Calculated properties

[DFT (PBE)] MgMn2CrSe4 (I222): maximum local magnetic moment = 3.97 μ_B, spontaneous magnetization = 0.00 T, unsigned degree of spin polarisation at EF = 0.0 %, E(lowest non-FM order) − E(FM) = -134 meV per magnetic atom
[DFT (r2SCAN)] CsNa(BF4)2 (R-3): total magnetic moment per atom = 0.00 μ_B/atom
[r2SCAN+rVV10] ScZnNaSe3 (Pnma, #62): static k value = 17.5
[B3LYP] ordered In0.5Ga0.5N (P-4m2, #115): calculated lowest direct bandgap = 1.695 eV [experimental value: In0.5Ga0.5N (alloy, wurtzite, P63mc): band gap 1.75 eV (film, 295 K, optical absorption)]
[DFT (PBEsol)] HfZnCu2Se4 (I-4, #82), -1% [001] uniaxial strain: lattice constant a = 5.647 angstrom, lattice constant c = 11.23 angstrom, theoretical density = 6.371 g/cm³, average nearest-neighbor distance ⟨dNN⟩ = 2.420 angstrom, smallest first-neighbour distance of selenium = 2.399 angstrom, first-shell Se bond distance (max.) = 2.523 angstrom
[r2SCAN+rVV10] AgCuC6I2 (R3m, #160): theoretical density = 4.73 g/cm³, formation energy ΔEcp relative to the most competing phases = 36 meV per atom, atomization energy per atom = 5.70 eV atom⁻¹, Fermi-level density of states = 0.00 per eV per atom
[r2SCAN+rVV10] YBaAgTe3 (Cmcm, #63): bulk modulus B0 = 41 GPa
[DFT (PBEsol)] AlTi2C MAX phase (P63/mmc, #194): lattice constant a = 3.038 angstrom, lattice constant c = 13.63 angstrom, theoretical density = 4.107 g/cm³, average nearest-neighbor distance ⟨dNN⟩ = 2.285 angstrom, smallest first-neighbour distance of aluminum = 2.870 angstrom, first-shell Al bond distance (max.) = 3.038 angstrom [experimental value: a = 3.04, c = 13.6 Å (MAX phase), density 4.1 g/cm³ (211 MAX phase)]